monoclinic WMnPb2O6 (C2/m) / DFT (PBEsol) / net magnetic moment μ: 0.50 μ_B/atom
monoclinic PbCdSr4P2As2 (Pm) / optB88-vdW (remark: doubtful: it includes the strain energy of another functional's geometry) / E_form: -0.89 eV atom⁻¹
rhombohedral LaRbSeS (R3m) / r2SCAN+rVV10 shifted to the HSE06 gap / n∞: 2.17 / ε∞: 4.73 / optical constant n at 589 nm: 2.29 / Δn (long-wavelength limit): 0.109 / Δn(589 nm): 0.140 / Vd: 13
HfSiO4 (I41/amd), P on Si's site next to a vacancy of Hf / r2SCAN meta-GGA (remark: the host may rearrange around P_Si–v_Hf(+1); P_Si–v_Hf can rearrange into a lower defect) / ε(+1/-1) − Ev: 0.52 eV
trigonal GaGeSb (P-3m1), silicon substitutional on germanium, sublattice concentration 1/8 / r2SCAN meta-GGA / energy of substitution: 0.19 eV
tetragonal Pd6NbMg (P4/mmm), (100) slab, 4 Pd termination above MgNbPd2 / r2SCAN meta-GGA / work function φ: 4.71 eV
orthorhombic GaMgBa3 (Cmcm) / r2SCAN+rVV10 / V/N: 41.5 Å3/atom
C6H8I4N4Pb (C2/c) / r2SCAN+rVV10 / zz component of the Pb electric-field-gradient tensor in its principal axis system: 3.56 ×10²¹ V/m² / ηQ(Pb): 0.38
triclinic MnRuO7S (P-1) / r2SCAN+U+rVV10 / ρ: 3.61 g/cm3 / formation energy ΔEcp relative to the most competing phases: 69 meV per atom
KCdAu3(CN)6 (P312) / r2SCAN shifted to the HSE06 gap + SOC / calculated absorption threshold measured from the band-gap energy: 0.00 eV / energy at which direct absorption first reaches 10 per micrometre: 3.04 eV / absorption coefficient at 589 nm from direct transitions: 0.00 per μm / ideal solar cell efficiency for a 0.5 μm thick absorber with direct absorption only: 8.9 %
rutile-type CaCl2 / DFT (PBEsol) / calculated VBM–CBM gap: 5.26 eV; vs observed: CaCl2 (Pnnm): band gap 10.5 eV (single crystal, XPS and quantum yield)
CdZnSbAs (Pca21), (010) surface / r2SCAN meta-GGA / surface energy σ: 0.41 J m⁻²
tetragonal Pd2SrSi2 (P4/nmm) / HSE06 hybrid DFT / density of states within about 0.2 eV of the Fermi energy: 0.366 states/eV per atom
W6Mo (Fmmm), (100) surface, 7.9 Å film / PET-MAD-S 1.6 (machine-learned potential) / surface energy σ: 4.13 J m⁻²
triclinic CrCaBr5Cl (P1) / rVV10 / V/N: 28.2 Å3/atom
monoclinic C23H16 (P21) / r2SCAN+rVV10 / ΔE_hull: 148 meV per atom / cohesion energy: 5.49 eV atom⁻¹ / ρ: 1.35 g/cm3
tetragonal CrSc2N3 (I4/mmm) / vdW-DF-C09 (remark: not the ground state) / net magnetic moment μ: 0.46 μ_B/atom
cubic ZnCd7Te8 (F-43m), tin substitutional on tellurium / the study of a defect (r2SCAN+rVV10, along one configuration coordinate) / defect luminescence FWHM at 300 K: 0.28 eV / Huang-Rhys factor of the defect: 26.6
Mg2Au3 (I4/mmm) / r2SCAN meta-GGA / elastic constant C11: 109 GPa / elastic constant C12: 96.5 GPa / elastic constant C13: 86.4 GPa / elastic constant C33: 176 GPa / elastic constant C44: 48.9 GPa / elastic constant C66: 60.4 GPa
monoclinic ZnN2H4Te (P21) / r2SCAN+rVV10 / calculated VBM–CBM gap: 2.82 eV
monoclinic TiMgTlBr6 (Cc) / r2SCAN+U+rVV10 / E_form: -1.39 eV atom⁻¹
tetragonal ZnIrMo (P4mm) / PET-OMAD-S (machine-learned potential) / bulk elastic modulus: 201 GPa
orthorhombic Ru3La7 (Pnma) / r2SCAN meta-GGA / bulk elastic modulus: 40 GPa
HoRh (Pm-3m) / B3LYP / V/N: 20.1 Å3/atom; vs observed: volume 19.26 Å³/atom (diffraction)
trigonal CdScKF6 (P312) / HSE06 hybrid DFT / E_form: -3.29 eV atom⁻¹
monoclinic Bi5K11O11 (Cm) / r2SCAN+rVV10 / E_form: -1.41 eV atom⁻¹
cuspidine-type Ga2Pr4O9, nitrogen substitutional on oxygen, Wyckoff 4e, fractional coordinates (0.07, 0.75, 0.89), defect formation energy minimized over allowed chemical potentials / r2SCAN with HSE06 band edges / defect formation energy at the valence band maximum (q = +3): -1.87 eV / defect formation energy at the valence band maximum (q = 0): 2.62 eV / defect formation energy at the valence band maximum (q = -1): 4.72 eV
Y3Cu4As4O2 (I4/mmm) / r2SCAN meta-GGA / interband ε2 at 3 eV: 9.2 / interband ε2 at 5 eV: 7.7
orthorhombic UTlCs2Br6 (Pmmn) / r2SCAN+U / ΔE_hull: 34 meV per atom / ρ: 4.32 g/cm3
orthorhombic SnAu3Mg (Pmmn) / r2SCAN meta-GGA / gold 5d density of states at the Fermi energy per eV per gold atom: 0.076 / tin 5s density of states at the Fermi energy per eV per tin atom: 0.098 / tin 5p density of states at the Fermi energy per eV per tin atom: 0.52
CaRhBi2 (P4/nmm) / r2SCAN meta-GGA / V/N: 25.9 Å3/atom
tetragonal Rh2CoFe (I-4m2) / r2SCAN meta-GGA / unscreened Drude plasma frequency ħω_p: 4.63 eV / smallest principal Drude plasma energy ħω_p: 4.31 eV / position of the lowest plasmon resonance: 23.78 eV / localized surface plasmon resonance quality factor −ε1/ε2 at 633 nm: 0.10 / solar absorptance of an opaque sample: 33 % / VLT (10 nm film): 12 %